crystal, symmetry, case, theory, result, experiment
ordered Ge0.8Sn0.2S0.2Se0.8, "R3m, no. 160", -, PBEsol, minimum optical phonon frequency ω_min at the Γ point (imaginary modes negative) 45.65 cm^-1, -
ordered Sr0.5Ca0.5IrSi, "P4mm, no. 99", -, r²SCAN, Bader partial charge averaged over Sr sites 1.26 e; Bader partial charge averaged over Ca sites 1.30 e; Bader partial charge averaged over Ir sites -1.53 e; Bader partial charge averaged over Si sites 0.25 e, -
NbWS4, "Pm, no. 6", -, r2SCAN+rVV10, 44 component of the elastic stiffness tensor in Voigt notation 14.1 GPa; 55 component of the elastic stiffness tensor in Voigt notation 14.4 GPa; 66 component of the elastic stiffness tensor in Voigt notation 80.5 GPa; 15 component of the elastic stiffness tensor in Voigt notation -3.8 GPa; 25 component of the elastic stiffness tensor in Voigt notation 3.3 GPa; 35 component of the elastic stiffness tensor in Voigt notation -0.2 GPa, -
NbNiSi3, "Cmmm, no. 65", -1.6% strain applied along the [001] axis, PBEsol, D(E) averaged from about 0.2 eV below to about 0.2 eV above EF 0.510 states/eV per atom; energy difference ΔE with respect to the unstrained lattice 2.142 meV per atom; uniaxial stress (tension positive) -3.037 GPa, -
SiSeS, "P2/m, no. 10", -, r2SCAN+D4, enthalpy of mixing ΔH_mix from the P-3m1 end members SiS2 and SiSe2 16.45 meV per atom, -
LaAmO4, "R-3m, no. 166", -, r²SCAN, atomic volume 13.9 A^3/atom, -
phenakite-type FLiBe, -, at 300 kelvin, r²SCAN, cutoff frequency for 50% of the phonon heat transport in 100 nm grains 62 cm^-1; cutoff frequency for 90% of the phonon heat transport in 100 nm grains 187 cm^-1, -
CCl3F3Si, "C2/m, no. 12", -, r2SCAN+rVV10, atomic volume 20.1 A^3/atom, volume 21.24 Å³/atom (diffraction)
P63/mmc MoTe2(0001) on R-3m GaGeTe(0001), -, -, r2SCAN+rVV10, work of separation W_sep 0.246 J m-2; shortest interatomic distance across the interface 3.95 Å; dipole potential step across the interface 0.0324 eV, -
CsLi(NH2)2, P6222, electrons, r2SCAN+SOC, Seebeck coefficient α for a doping density of 1e+18/cm³ at room temperature -397 uV/K; Seebeck coefficient α for a doping density of 1e+19/cm³ at room temperature -206 uV/K; Seebeck coefficient α for a doping density of 1e+20/cm³ at room temperature -66 uV/K, -
Ba2Rh5Ge4, Fmmm, "neutral Ba interstitial, 33-atom cell", LDA, D(E) averaged from about 0.4 eV below to about 0.4 eV above EF 0.396 states/eV per atom, -
Ta2NbRu3, "P4/mmm, no. 123", -, r²SCAN, zz component of the Ta electric-field-gradient tensor in its principal axis system 7.01 ×10²¹ V/m²; (Vxx − Vyy)/Vzz at the Ta site 0.00; absolute value of the nuclear quadrupole coupling constant of tantalum 537 MHz; highest nuclear quadrupole resonance frequency of tantalum 115 MHz; zz component of the Nb electric-field-gradient tensor in its principal axis system -1.59 ×10²¹ V/m²; (Vxx − Vyy)/Vzz at the Nb site 0.00, -